With r²SCAN+rVV10, we obtain for half-Heusler ThNiSn a net spin moment of 0.00 Bohr magnetons per atom.
In experiments on O2 Zr1 (phase not stated), the refractive index is 2.19. With r²SCAN shifted to the HSE06 gap, we obtain for O2 Zr1 (C2/m) a refractive index along the b axis at 589 nm of 1.95, a principal refractive index at 589 nm (4° from a) of 1.95 and a refractive index (589 nm, nearly ⊥ ab plane) of 2.01.
With HSE06, we obtain for Pb7Bi3O2 (I4/mmm) an enthalpy of formation of -0.21 eV per atom.
With r2SCAN, we obtain for Cd1 Li2 S4 Sn1 (I4̄) an incompressibility of 39 GPa.
With HSE06, we obtain for RbKGeSeS2 (C2/m) a calculated minimum direct energy gap of 3.06 eV and a calculated band gap including spin-orbit coupling of 2.97 eV.
Calculations on As2 F12 Mn1 (P1̄) with r²SCAN+U+rVV10 yield a number of 2p electrons per fluorine atom in filled states of 5.5 and a mean energy of the filled fluorine 2p states measured from the valence band edge of -3.61 eV.
With r2SCAN, we obtain for Au2 Bi2 Pd1 (C2/m) a width of the hyperbolic region of 0.00 eV and a mean imaginary dielectric constant ε₂ due to interband transitions at wavelengths of 800 to 2500 nm of 62.
With r²SCAN shifted to the HSE06 gap, we obtain for C1 La2 O5 (Cmcm) a lowest photon energy with direct absorption coefficient α_dir ≥ 1 μm⁻¹ of 5.90 eV, a calculated energy difference ΔE (absorption onset minus band gap) of 0.44 eV, a lowest photon energy with direct absorption coefficient α_dir ≥ 10 μm⁻¹ of 6.58 eV, a direct absorption coefficient at 589 nm of 0.00 per μm and a theoretical maximum power conversion efficiency of a 0.5 μm thick solar cell from direct absorption of 0.0 %.
With HSE06+SOC, we obtain for valence-band holes in Pb2 Te3 (C2/c) a Seebeck coefficient at 300 K and a carrier concentration of 1e+18 cm⁻³ of 486 μV/K, a Seebeck coefficient at 300 K and a carrier concentration of 1e+19 cm⁻³ of 300 μV/K, a Seebeck coefficient at 300 K and a carrier concentration of 1e+20 cm⁻³ of 141 μV/K and a Seebeck coefficient at 300 K and a carrier concentration of 1e+21 cm⁻³ of 37 μV/K.
Calculations on a V(Ca) center in Ca2 O8 Se3 (P1̄) (Wyckoff site 2i, x = 0.26, y = 0.54, z = 0.65) with HSE06 yield a (0/-2) transition level above the valence band of 1.75 eV and a (0/-2) transition level below the conduction band of 3.17 eV.
Calculations on NaCl-type DyAs with r²SCAN+SOC (remark: The undoped crystal's own electrons and holes change the coefficient by 10 μV/K or more up to 10²⁰ per cm³ at 300 K, up to 10²¹ at 600 K and up to 10²¹ at 900 K, and the second set's often at heavier doping and lower temperature too. Those values, of which some even have their sign reversed, hang on the overlap, and on giving electrons and holes the same relaxation time. r2SCAN can close a real gap. In the DFT code and without spin-orbit coupling, HSE06 gives these bands no gap) yield an intrinsic Seebeck coefficient at 300 K of -7 μV/K, an intrinsic Seebeck coefficient at 600 K of -14 μV/K and an intrinsic Seebeck coefficient at 900 K of -19 μV/K.
With r²SCAN with hybrid band edges, we obtain for amorphous Ta₀.₇B₀.₃O₂.₂ on gallium nitride (remark: a learned potential made the glass; this method failed a lab check: barrier for electrons) an E_c(insulator) - E_c(semiconductor) of 1.39 eV.
Calculations on the (V(Zn)–Hᵢ) defect complex in sphalerite ZnSe with HSE06 (remark: the host may rearrange around v_Zn–H_i(+1)) yield a net spin moment at charge +1 of 0 μB.
With DD-RSH-CAM, we obtain for a Nb(Si) center in As3 P1 Si2 Zn2 (C2) a (+1/0) donor level above the valence band of 0.43 eV, a (+1/0) donor level below the conduction band of 1.37 eV, a (0/-1) acceptor level above the valence band of 1.23 eV and a (0/-1) acceptor level below the conduction band of 0.57 eV.
Calculations on a V(F) center in B3 Ca5 F1 O9 (Cm) with r²SCAN with HSE06 band edges yield an emission linewidth at 300 K for hole capture by the 0 charge state of 0.64 eV.
With r²SCAN+rVV10, we obtain for F6 I1 Sb1 Se6 (P2/c) a d_NN(Sb–F) of 1.89 Å, a closest Se–Se contact distance of 2.31 Å and a d_NN(Se–I) of 2.74 Å.
With r2SCAN, we obtain for Li2 O3 Ta1(103) (Immm) a WF of 2.18 eV.
With r2SCAN, we obtain for Ca2OBr2 (Ibam) a vertical energy gap from the conduction band edge to the next band up of 1.42 eV, a minimum splitting between the top two valence bands near the VBM of 0.02 eV, a minimum eigenvalue of the hole effective-mass tensor of 1.17 m_0, a maximum eigenvalue of the hole effective-mass tensor of 14.48 m_0, a depth of the highest opposite-spin valence state below the valence band maximum of 0.00 eV and a vertical energy spacing from the valence band edge to the next band below of 0.18 eV.
In experiments on Zr2InC (P63/mmc), the bulk modulus is 127 GPa (211 MAX phase, hexagonal, powder, high-pressure XRD in DAC). Calculations on Zr₂InC MAX phase with r²SCAN, Reuss's bound at 300 K yield an incompressibility of 122 GPa.
Calculations on Ag2 Cd1 S2 Se2 Si1 (Fmm2) with r2SCAN yield a phonon free energy at 50 K of 31 meV/atom, a phonon free energy at 100 K of 24 meV/atom, a phonon free energy at 200 K of 0.0 meV/atom, a phonon free energy at 298 K of -35 meV/atom, a phonon free energy at 600 K of -184 meV/atom and a phonon free energy at 1000 K of -441 meV/atom.
Calculations on Cu2 I4 Zn1 (P4̄2m) with HSE06 yield a mean atomic volume of 32.2 Å3/atom.
With r2SCAN, we obtain for Bi4 O13 Si3 Sr1 (P6₃) (temperature: 300) a κ_L along c at 300 K (r2SCAN-BTE) of 0.81 W m-1 K-1.
Calculations on Cs3Ge2Br5Cl2 (I4/mmm) with r²SCAN+rVV10 yield a ΔE(VB1–VB2) of 0.42 eV.
Calculations on Fr2PbF6 (P-3m1) with r2SCAN yield an energy above the hull (EAH) of 0.0 meV/atom, a ρ_calc of 6.73 g/cm^3 and a ΔH_f (incl. SOC) of -2.586 eV per atom.
Calculations on TiP-type HfAs with r2SCAN yield an electron-phonon coupling parameter λ_ep of 0.26, a Σλ_ν/λ for the three lowest phonon branches (ν = 1–3) of 21 %, a superconducting T_c of 0.00 K, a T_c (anisotropic) of 0.00 K, a renormalized Sommerfeld coefficient γ_0(1 + λ_ep) of 1.8 mJ/(K² mol of formula units) and a density of states at the Fermi level for both spins of 0.31 per eV per atom.
Calculations on a V(S) center in P2 Pt1 S6 (C2) (4c site (0.24, 0.84, 0.24), most favorable growth conditions for this defect) with r²SCAN+rVV10 with HSE06 band edges (remark: further charges may be stable) yield a formation energy E_f of the defect with charge +2 for a Fermi level at the top of the valence band of 1.65 eV, a formation energy E_f of the defect with charge 0 for a Fermi level at the top of the valence band of 1.41 eV, a formation energy E_f of the defect with charge -1 for a Fermi level at the top of the valence band of 2.61 eV and a formation energy E_f of the defect with charge -2 for a Fermi level at the top of the valence band of 4.84 eV.
Calculations on Al1 B2 (P6/mmm) (+2.4% strain applied along the [112̄0] axis) with MACE-MPA-0 (machine-learned potential) yield an elastic strain energy of 4.493 meV/atom and a uniaxial stress (tension positive) of 6.998 GPa.
With r2SCAN, we obtain for Ag5 Au2 Ca4 (P2/m) an unscreened Drude plasma energy of 4.63 eV, an unscreened plasma energy (minimum over polarisation directions) of 4.37 eV, a position of the lowest plasmon resonance of 8.39 eV, a −ε_1/ε_2 at 633 nm of 1.0, an α_s (opaque sample) of 32 % and a daylight transmittance of a 10 nm film of 42 %.
With optB88-vdW, we obtain for Ir2 Nb1 Rh1 (P4/mmm) a density of states within about 0.4 eV of the Fermi energy of 0.505 states/eV per atom, a polycrystalline shear modulus in the Voigt-Reuss-Hill approximation of 180.2 GPa, a Hill Young's modulus E_H of 449.1 GPa, an elastic stiffness coefficient c11 of 481.8 GPa, an elastic stiffness coefficient c12 of 191.6 GPa and an elastic stiffness coefficient c13 of 208.8 GPa.
With r2SCAN, we obtain for Ga1 Li2 Pd1 (F4̄3m) a ρ_calc of 5.71 g/cm^3, a decomposition energy (negative if stable) of -22 meV/atom, a cohesive energy E_c of 3.06 eV per atom and a total density of states (TDOS) at E_F of 0.34 per eV per atom.
Calculations on B1 N4 P1 Si1 (R3) with PBEsol+D3(BJ) yield an electron band mass of 1.57 m_0.
Calculations on KPuO2(CO3) (P63/mmc) (at 300 K) with r2SCAN yield an ω at 50% κ_ph accumulation of 59 1/cm.